MoRh2Ga (space group I4/mmm, no. 139); PBEsol+DMFT; electronic heat capacity coefficient γ 12.188 mJ/(mol K²)
Ni2Sn3 (space group P63/mmc, no. 194); PBEsol; lowest optical phonon at the zone centre (negative if imaginary) 65.43 cm⁻¹; mean linear thermal expansion coefficient at 300 K 13.06 10⁻⁶/K; mean Grüneisen parameter at 300 K 1.955; heat capacity at constant pressure at 300 K 123.40 J/(mol K); entropy at 298.15 K 186.65 J/(mol K)
BaV2SnO6 (space group P4/mmm, no. 123); PBEsol+DMFT; electronic heat capacity coefficient γ 17.42 mJ/(mol K²)
Ca2MgIn2 (space group C2/m, no. 12); r2SCAN; energy above hull 39 meV/atom; cohesive energy 2.58 eV/atom; states at Fermi level 0.52 per eV per atom; unenhanced Sommerfeld coefficient 6.10 mJ/(mol K²); density 3.81 g/cm³
TiVInC (space group P63mc, no. 186); PBEsol+DMFT; electronic heat capacity coefficient γ 7.384 mJ/(mol K²)
K5Ni3N3 (space group P-62m, no. 189); r2SCAN; energy above hull 0.0 meV/atom; cohesive energy 3.11 eV/atom; states at Fermi level 0.27 per eV per atom; unenhanced Sommerfeld coefficient 7.2 mJ/(mol K²); density 2.88 g/cm³
ZrNbAs (space group Pmmn, no. 59); r2SCAN; energy above hull 61 meV/atom; cohesive energy 5.93 eV/atom; states at Fermi level 0.52 per eV per atom; unenhanced Sommerfeld coefficient 3.66 mJ/(mol K²); density 7.80 g/cm³
a-B7N3 (3.190 g/cm3); r²SCAN+rVV10 (remark: a learned potential made the glass; the glass is under strong stress); vibrational entropy at 300 K 0.606 k_B per atom; zero-point energy 147 meV/atom
SrCa2SbO6 (space group R-3, no. 148); r2SCAN; energy above hull 140 meV/atom; cohesive energy 5.00 eV/atom; states at Fermi level 0.61 per eV per atom; unenhanced Sommerfeld coefficient 14.4 mJ/(mol K²); density 4.34 g/cm³; formation energy with spin-orbit coupling -2.440 eV/atom
ScPdAs (space group P63mc); r2SCAN; energy above hull 77 meV/atom; cohesive energy 4.80 eV/atom; states at Fermi level 0.03 per eV per atom; unenhanced Sommerfeld coefficient 0.21 mJ/(mol K²); density 7.07 g/cm³
chalcopyrite CuGaSe2; PBEsol; mean linear thermal expansion coefficient at 300 K 7.777 10⁻⁶/K; mean Grüneisen parameter at 300 K 0.905; heat capacity at constant pressure at 300 K 95.00 J/(mol K); entropy at 298.15 K 144.84 J/(mol K) [measured: linear thermal expansion coefficient = 13.1 10⁻⁶/K (in the basal plane, 295 K)]
AuGaSn2 (space group R3m, no. 160); r2SCAN; energy above hull 141 meV/atom; cohesive energy 3.18 eV/atom; states at Fermi level 0.41 per eV per atom; unenhanced Sommerfeld coefficient 3.84 mJ/(mol K²); density 8.75 g/cm³; formation energy with spin-orbit coupling 0.016 eV/atom